Simulation summary

We ran r2SCAN+U shifted to the HSE06 gap on NiCoCm2O6 [R-3] and found that its long-wavelength refractive index is 2.93, its high-frequency dielectric constant is 8.58, its real refractive index (589 nm) is 4.66, its optical anisotropy Δn in the long-wavelength limit is 0.062, its optical anisotropy Δn (589 nm) is 0.231 and its direct optical absorption onset E_onset at 1 μm⁻¹ is 1.94 eV. Experimentally, PbTe (Fm-3m) has a refractive index of 5.63 (high-frequency optical limit) and an electronic permittivity of 34.2 (5.6e+16 carriers per cm³, 300 K, p-type). We ran r2SCAN+rVV10 shifted to the HSE06 gap on B1 PbTe and found that its long-wavelength refractive index is 4.70, its high-frequency dielectric constant is 22.1, its real refractive index (589 nm) is 8.18, its direct optical absorption onset E_onset at 1 μm⁻¹ is 1.37 eV, its computed blueshift of the absorption onset from the bandgap is 0.22 eV and its direct optical absorption onset E_onset at 10 μm⁻¹ is 1.67 eV. We ran r2SCAN shifted to the HSE06 gap on CuMgP2O7 [P-1] and found that its long-wavelength refractive index is 1.67, its high-frequency dielectric constant is 2.81, its real refractive index (589 nm) is 1.70, its optical anisotropy Δn in the long-wavelength limit is 0.111, its optical anisotropy Δn (589 nm) is 0.129 and its Abbe no. is 42. We ran r2SCAN+rVV10 shifted to the HSE06 gap on Rb2CdZnP2 [P-6m2] and found that its long-wavelength refractive index is 2.69, its high-frequency dielectric constant is 7.22, its real refractive index (589 nm) is 2.95, its optical anisotropy Δn in the long-wavelength limit is 0.739 and its optical anisotropy Δn (589 nm) is 0.908. When TlBi(SO4)2 [R-3] is calculated with r2SCAN shifted to the HSE06 gap+SOC, the long-wavelength refractive index is 1.85, the high-frequency dielectric constant is 3.43, the real refractive index (589 nm) is 1.89, the optical anisotropy Δn in the long-wavelength limit is 0.016, the optical anisotropy Δn (589 nm) is 0.017 and the Abbe no. is 27. When ScInO3 [R-3] is calculated with r2SCAN shifted to the HSE06 gap, the long-wavelength refractive index is 1.99, the high-frequency dielectric constant is 3.98, the real refractive index (589 nm) is 2.03, the optical anisotropy Δn in the long-wavelength limit is 0.054, the optical anisotropy Δn (589 nm) is 0.057 and the Abbe no. is 36. We ran r2SCAN shifted to the HSE06 gap on K6Cd2O5 [Cm] and found that its long-wavelength refractive index is 1.78, its high-frequency dielectric constant is 3.16, its real refractive index (589 nm) is 1.88, its optical anisotropy Δn in the long-wavelength limit is 0.129, its optical anisotropy Δn (589 nm) is 0.199 and its direct optical absorption onset E_onset at 1 μm⁻¹ is 2.57 eV. When PtRhF6 [C2] is calculated with r2SCAN shifted to the HSE06 gap, the long-wavelength refractive index is 2.17, the high-frequency dielectric constant is 4.69, the real refractive index (589 nm) is 2.46, the optical anisotropy Δn in the long-wavelength limit is 0.283, the optical anisotropy Δn (589 nm) is 0.590 and the direct optical absorption onset E_onset at 1 μm⁻¹ is 2.41 eV. We ran r2SCAN+rVV10 shifted to the HSE06 gap on BaAu2Te2 [Pnma] and found that its long-wavelength refractive index is 3.58, its high-frequency dielectric constant is 12.8, its real refractive index (589 nm) is 4.15, its optical anisotropy Δn in the long-wavelength limit is 0.188, its optical anisotropy Δn (589 nm) is 0.948 and its direct optical absorption onset E_onset at 1 μm⁻¹ is 0.92 eV. When BaPtS3 [P6_3/mmc] is calculated with r2SCAN shifted to the HSE06 gap, the long-wavelength refractive index is 2.87, the high-frequency dielectric constant is 8.25, the real refractive index (589 nm) is 3.48, the optical anisotropy Δn in the long-wavelength limit is 0.230, the optical anisotropy Δn (589 nm) is 0.344 and the direct optical absorption onset E_onset at 1 μm⁻¹ is 2.20 eV. When Y3In3ZrSe8 [R-3m] is calculated with r2SCAN+rVV10 shifted to the HSE06 gap, the long-wavelength refractive index is 2.96, the high-frequency dielectric constant is 8.74, the real refractive index (589 nm) is 3.46, the optical anisotropy Δn in the long-wavelength limit is 0.278, the optical anisotropy Δn (589 nm) is 0.555 and the direct optical absorption onset E_onset at 1 μm⁻¹ is 1.53 eV. When TiOF [P2/m] is calculated with r2SCAN+U shifted to the HSE06 gap, the long-wavelength refractive index is 2.39, the high-frequency dielectric constant is 5.70, the real refractive index (589 nm) is 3.21, the optical anisotropy Δn in the long-wavelength limit is 0.762, the optical anisotropy Δn (589 nm) is 1.841 and the direct optical absorption onset E_onset at 1 μm⁻¹ is 1.71 eV. When BiRuO5 [P1] is calculated with r2SCAN+rVV10 shifted to the HSE06 gap, the long-wavelength refractive index is 3.27, the high-frequency dielectric constant is 10.7, the real refractive index (589 nm) is 2.96, the optical anisotropy Δn in the long-wavelength limit is 1.921, the optical anisotropy Δn (589 nm) is 0.957 and the direct optical absorption onset E_onset at 1 μm⁻¹ is 1.28 eV. When La2ZnS4 [Pnma] is calculated with r2SCAN+rVV10 shifted to the HSE06 gap, the long-wavelength refractive index is 2.30, the high-frequency dielectric constant is 5.28, the real refractive index (589 nm) is 2.42, the optical anisotropy Δn in the long-wavelength limit is 0.046, the optical anisotropy Δn (589 nm) is 0.056 and the Abbe no. is 15. When Hf2ON2 [I4/mmm] is calculated with r2SCAN shifted to the HSE06 gap, the long-wavelength refractive index is 2.18, the high-frequency dielectric constant is 4.75, the real refractive index (589 nm) is 2.27, the optical anisotropy Δn in the long-wavelength limit is 0.248, the optical anisotropy Δn (589 nm) is 0.319 and the Abbe no. is 17. In experiments on BaTiS3 (P63/mmc), the refractive index is 2.61 (in the basal plane, polarised FTIR with ellipsometry). In experiments on BaTiS3 (P63cm), the size of the birefringence is 0.8 (at 4000 nm, polarised FTIR reflectance with ellipsometry). When BaTiS3 [Cc] is calculated with r2SCAN shifted to the HSE06 gap, the long-wavelength refractive index is 2.83, the high-frequency dielectric constant is 8.03, the real refractive index (589 nm) is 3.12, the optical anisotropy Δn in the long-wavelength limit is 0.355, the optical anisotropy Δn (589 nm) is 0.573 and the direct optical absorption onset E_onset at 1 μm⁻¹ is 1.55 eV. We ran r2SCAN shifted to the HSE06 gap on rock-salt RaO and found that its long-wavelength refractive index is 1.95, its high-frequency dielectric constant is 3.79, its real refractive index (589 nm) is 1.99, its Abbe no. is 27, its direct optical absorption onset E_onset at 1 μm⁻¹ is 3.53 eV and its computed blueshift of the absorption onset from the bandgap is 0.41 eV. We ran r2SCAN+rVV10 shifted to the HSE06 gap on Mn(SeO4)2 [C2/m] and found that its long-wavelength refractive index is 2.02, its high-frequency dielectric constant is 4.08, its real refractive index (589 nm) is 2.11, its optical anisotropy Δn in the long-wavelength limit is 0.359, its optical anisotropy Δn (589 nm) is 0.411 and its Abbe no. is 14. We ran r2SCAN shifted to the HSE06 gap on CaYCuS3 [Pnma] and found that its long-wavelength refractive index is 2.42, its high-frequency dielectric constant is 5.85, its real refractive index (589 nm) is 2.58, its optical anisotropy Δn in the long-wavelength limit is 0.079, its optical anisotropy Δn (589 nm) is 0.124 and its direct optical absorption onset E_onset at 1 μm⁻¹ is 2.50 eV. When CsCrO3F [Cc] is calculated with r2SCAN shifted to the HSE06 gap, the long-wavelength refractive index is 1.78, the high-frequency dielectric constant is 3.16, the real refractive index (589 nm) is 1.82, the optical anisotropy Δn in the long-wavelength limit is 0.161, the optical anisotropy Δn (589 nm) is 0.182 and the Abbe no. is 23. We ran r2SCAN+U shifted to the HSE06 gap on RbK2CrF6 [P2_1/c] and found that its long-wavelength refractive index is 1.43, its high-frequency dielectric constant is 2.06, its real refractive index (589 nm) is 1.44, its optical anisotropy Δn in the long-wavelength limit is 0.003, its optical anisotropy Δn (589 nm) is 0.004 and its Abbe no. is 85. We ran r2SCAN shifted to the HSE06 gap on La2Pa2O7 [Fd-3m] and found that its long-wavelength refractive index is 2.71, its high-frequency dielectric constant is 7.32, its real refractive index (589 nm) is 1.37, its direct optical absorption onset E_onset at 1 μm⁻¹ is 1.13 eV, its computed blueshift of the absorption onset from the bandgap is 0.09 eV and its direct optical absorption onset E_onset at 10 μm⁻¹ is 1.44 eV. When Cs3Ag2I2Br3 [I4/mmm] is calculated with r2SCAN+rVV10 shifted to the HSE06 gap, the long-wavelength refractive index is 1.82, the high-frequency dielectric constant is 3.32, the real refractive index (589 nm) is 1.88, the optical anisotropy Δn in the long-wavelength limit is 0.049, the optical anisotropy Δn (589 nm) is 0.065 and the direct optical absorption onset E_onset at 1 μm⁻¹ is 3.86 eV. When CH8N3O3P [P2_1] is calculated with r2SCAN+rVV10 shifted to the HSE06 gap, the long-wavelength refractive index is 1.57, the high-frequency dielectric constant is 2.47, the real refractive index (589 nm) is 1.59, the optical anisotropy Δn in the long-wavelength limit is 0.102, the optical anisotropy Δn (589 nm) is 0.107 and the Abbe no. is 58. We ran r2SCAN shifted to the HSE06 gap on SrTm2S4 [Pnma] and found that its long-wavelength refractive index is 2.33, its high-frequency dielectric constant is 5.41, its real refractive index (589 nm) is 2.44, its optical anisotropy Δn in the long-wavelength limit is 0.049, its optical anisotropy Δn (589 nm) is 0.061 and its direct optical absorption onset E_onset at 1 μm⁻¹ is 3.56 eV. We ran r2SCAN shifted to the HSE06 gap on Cu3ZnF8 [P1] and found that its long-wavelength refractive index is 1.55, its high-frequency dielectric constant is 2.41, its real refractive index (589 nm) is 1.57, its optical anisotropy Δn in the long-wavelength limit is 0.105, its optical anisotropy Δn (589 nm) is 0.118 and its Abbe no. is 34. We ran r2SCAN+rVV10 shifted to the HSE06 gap on Ag3Br2Cl4 [C2/m] and found that its long-wavelength refractive index is 2.57, its high-frequency dielectric constant is 6.62, its real refractive index (589 nm) is 1.92, its optical anisotropy Δn in the long-wavelength limit is 1.080, its optical anisotropy Δn (589 nm) is 1.129 and its direct optical absorption onset E_onset at 1 μm⁻¹ is 1.43 eV. When CaLaCrVO6 [Pc] is calculated with r2SCAN+U shifted to the HSE06 gap, the long-wavelength refractive index is 2.26, the high-frequency dielectric constant is 5.12, the real refractive index (589 nm) is 2.37, the optical anisotropy Δn in the long-wavelength limit is 0.080, the optical anisotropy Δn (589 nm) is 0.092 and the Abbe no. is 13. When Li2Ca3Br8 [Cmce] is calculated with r2SCAN+rVV10 shifted to the HSE06 gap, the long-wavelength refractive index is 1.74, the high-frequency dielectric constant is 3.04, the real refractive index (589 nm) is 1.77, the optical anisotropy Δn in the long-wavelength limit is 0.010, the optical anisotropy Δn (589 nm) is 0.011 and the Abbe no. is 36. When NbCoGe [F-43m] is calculated with r2SCAN shifted to the HSE06 gap, the long-wavelength refractive index is 4.40, the high-frequency dielectric constant is 19.4, the real refractive index (589 nm) is 5.97, the direct optical absorption onset E_onset at 1 μm⁻¹ is 2.01 eV, the computed blueshift of the absorption onset from the bandgap is 0.36 eV and the direct optical absorption onset E_onset at 10 μm⁻¹ is 2.20 eV. When YMnInBr6 [P-31c] is calculated with r2SCAN+U+rVV10 shifted to the HSE06 gap, the long-wavelength refractive index is 1.97, the high-frequency dielectric constant is 3.88, the real refractive index (589 nm) is 2.05, the optical anisotropy Δn in the long-wavelength limit is 0.001, the optical anisotropy Δn (589 nm) is 0.004 and the Abbe no. is 17. We ran r2SCAN shifted to the HSE06 gap on Ba9Ta2(N3)N9 [P-1] and found that its long-wavelength refractive index is 2.38, its high-frequency dielectric constant is 5.65, its real refractive index (589 nm) is 2.63, its optical anisotropy Δn in the long-wavelength limit is 0.126, its optical anisotropy Δn (589 nm) is 0.224 and its direct optical absorption onset E_onset at 1 μm⁻¹ is 2.32 eV.